1. WLaO$_{4}$Cl [Pnma, no. 62]: r²SCAN energy above hull 11 meV/atom, cohesive energy 6.39 eV/atom, density 6.26 g/cm³, formation energy with spin-orbit coupling -2.877 eV/atom
2. PtIrO$_{4}$ [Cmmm, no. 65]: r²SCAN lattice constant a 6.404 Å, lattice constant b 6.379 Å, lattice constant c 3.164 Å, density 11.59 g/cm³, mean distance to the nearest neighbour 1.973 Å, mean distance from Ir to its 6 nearest neighbours 1.982 Å
3. RhNd2LiO6 [P21/c, no. 14]: r²SCAN site moments without 4f moments (Rh) 0.91 μB
4. AgHgPS3 [Cc]: r²SCAN nearest neighbours (P–S) 2.12 Å, nearest neighbours (Hg–S) 2.47 Å, nearest neighbours (Ag–S) 2.50 Å
5. In$_{2}$Cs$_{3}$Cl$_{9}$ [R-3c, no. 167]: r²SCAN+rVV10 energy of formation -1.94 eV per atom
6. LuBi3O6 [R-3]: r²SCANh calculated band gap 3.48 eV
7. Al$_{2}$ZnPt$_{3}$Zr$_{3}$ [Amm2, no. 38]: r²SCAN unscreened plasma energy of free electrons 3.46 eV, least unscreened plasma energy over polarisations 1.38 eV, lowest plasmon 16.67 eV, sunlight absorbed by an opaque piece 44 %, daylight through a 10 nm film 18 %, width of hyperbolic range 0.19 eV
8. TiWSi$_{3}$C$_{5}$ [P3m1, no. 156], -1.6% uniaxial strain parallel to [11-20]: r²SCAN (remark: doubtful: the cells may differ in a second way, such as a distortion that only some of them made, so their differences needn't come from the stated change) mean distance to the nearest neighbour 1.910 Å, shortest distance from Ti to its first shell of neighbours 1.971 Å, longest distance from Ti to its first shell of neighbours 2.121 Å, mean transverse strain 0.423 %
9. alpha-germanium monosulfide(001) surface, S termination above Ge, from the bulk band edges: HSE surface ionization energy 5.79 eV [experimental value: GeS (orthorhombic (GeS-type, Pnma)): surface ionisation energy = 5.7 eV (photoemission)]
10. HgNa$_{6}$Br$_{6}$Cl$_{2}$ [Fm-3m, no. 225]: r²SCAN+rVV10 energy above hull 15 meV/atom, cohesive energy 2.90 eV/atom, density 3.80 g/cm³, formation energy with spin-orbit coupling -1.623 eV/atom
11. ZnSr$_{2}$S$_{3}$ [Pnma, no. 62], vacant zinc site, growth conditions giving the lowest defect formation energy: r²SCAN with HSE06 band edges formation energy with Fermi level at valence band top (charge +2) 0.05 eV, formation energy with Fermi level at valence band top (charge +1) 1.29 eV, formation energy with Fermi level at valence band top (charge 0) 1.30 eV, formation energy with Fermi level at valence band top (charge -1) 2.45 eV, formation energy with Fermi level at valence band top (charge -2) 3.64 eV
12. CuInTe$_{2}$ (copper indium telluride) [I-42d, no. 122], antisite indium on the copper sublattice, growth conditions giving the lowest defect formation energy: r²SCAN+rVV10 with HSE06 band edges (remark: further charges may be stable) formation energy with Fermi level in mid gap 1.07 eV
13. PbCaRb2F6 [Fm-3m, no. 225]: r²SCAN electron density of states mass 7.9 m_e, effective density of conduction states at 300 K 5.6e+20 per cm³, distance to the next conduction band 0.56 eV, hole mass 1.7 m_e, hole density of states mass 4.0 m_e, effective density of valence states at 300 K 2e+20 per cm³
14. Pa2CrSi2 [Pbam], no spin: r²SCAN density 10.25 g/cm³, cohesive energy 5.48 eV/atom, states at Fermi level 0.872 per eV per atom
15. Al$_{2}$ScRb$_{3}$Sb$_{3}$H$_{3}$ [R3, no. 146]: GGA-PBEsol mean electron mass 0.67 electron masses
16. PuRbCs$_{2}$O$_{5}$ [Immm, no. 71]: r²SCAN sizes of spin moments (with spin-orbit coupling, Pu) 1.03 μB